Computed values

Calculations on Ti3AlC (R-3m) with PBEsol+DMFT yield a linear specific heat coefficient γ of 7.930 mJ/(mol K²). With PBEsol+DMFT, we obtain for SrRuO3 (I4/mcm) (+0.5% biaxial strain in the (110) plane) a linear specific heat coefficient γ of 38.885 mJ/(mol K²). Experimentally, SrRuO3 (Pnma) has a Sommerfeld coefficient of 30 mJ/(mol K²) (from 1 to 7 K, by relaxation calorimetry, on a polycrystal). Calculations on Sc2WMo (P4mm) with PBEsol+DMFT yield a linear specific heat coefficient γ of 6.460 mJ/(mol K²). Calculations on HfVSe3Te (Pm, no. 6) (same cell size and shape as HfTaSe3Te) with PBEsol+DMFT yield a linear specific heat coefficient γ of 40.944 mJ/(mol K²). With PBEsol+DMFT, we obtain for NaRhAs (P213, no. 198) a linear specific heat coefficient γ of 5.436 mJ/(mol K²). Calculations on Pd2Pt2NiCu3 (P4mm, no. 99) (1:1 superlattice) with PBEsol+DMFT yield a linear specific heat coefficient γ of 36.608 mJ/(mol K²). With PBEsol+DMFT, we obtain for Ru3Co2 (I4/mmm, no. 139) (under uniaxial strain of +2.4% in the [001] direction) a linear specific heat coefficient γ of 28.880 mJ/(mol K²). Calculations on MgNd2CoCd (P4/mmm) with PBEsol+DMFT yield a linear specific heat coefficient γ of 9.195 mJ/(mol K²). Calculations on Sc3CoAl4 (Im-3m, no. 229) with PBEsol+DMFT yield a linear specific heat coefficient γ of 29.768 mJ/(mol K²). Calculations on NiCu2Al4 (I4/mmm, no. 139) with PBEsol+DMFT yield a linear specific heat coefficient γ of 3.955 mJ/(mol K²). Calculations on TaIrCo4 (F-43m) (+1.5% biaxial strain in the (001) plane, other dimensions held) with PBEsol+DMFT yield a linear specific heat coefficient γ of 81.18 mJ/(mol K²). Calculations on V2MoZn (Immm, no. 71) with PBEsol+DMFT yield a linear specific heat coefficient γ of 4.804 mJ/(mol K²).